* trigonal Sn$_{3}$S$_{4}$Te$_{2}$ (space group P3m1, no. 156), on the lattice of Mo3S4Te2: HSE06+D3(BJ) density of states within about 0.2 eV of the Fermi level 0.211 states/eV per atom
* tetragonal PbTiO3 (space group P4mm): r²SCAN lowest optical phonon at the zone centre (negative if imaginary) 98.85 cm⁻¹, mean electronic relative permittivity 5.935, long-wavelength refractive index (mean over directions) 2.436, birefringence (extraordinary less ordinary index) -0.064 [experiment: electronic permittivity 7 (300 K), refractive index 2.668 (ceramic, at 633 nm, 300 K, ellipsometry)]